Simulation summary

Q: What does optB86b-vdW give for Au2 F6 Mn1 (space group #12)?
A: The magnetic moment is 0.33 μ_B/atom.

Task: estimate the r²SCAN result for Mn1 O4 Tc1 (space group #109).
Answer: magnetic moment 0.00 μ_B/atom

Q: What does r²SCAN give for Ir1 Mg4 Y9 (space group #194)?
A: The magnetic moment is 0.08 μ_B/atom.

Q: What does r2SCAN+rVV10 give for Au1 Ba2 Ga1 (space group #160)?
A: The magnetic moment is 0.12 μ_B/atom.

Task: estimate the MVS result for Fe2 Mn1 Si1 (space group #225) (-0.8% biaxial strain in the (110) plane).
Answer: magnetic moment 1.63 μ_B/atom
Measurements on unstrained Fe2 Mn1 Si1 (Fm-3m) find a saturation moment per atom of 0.525 μB (magnetization).

Q: What does r2SCAN+rVV10 give for Cl1 Mn1 S2 Sb1 (space group #62)?
A: The magnetic moment is 0.00 μ_B/atom.

Q: What does r²SCAN give for Rb2AgBrF3 (space group Amm2)?
A: The magnetic moment is 0.00 μ_B/atom.

Q: What does PBE give for Cr2 Mg1 O4 (space group #227) (remark: in its own antiferromagnetic order)?
A: The magnetic moment is 0.00 μ_B/atom.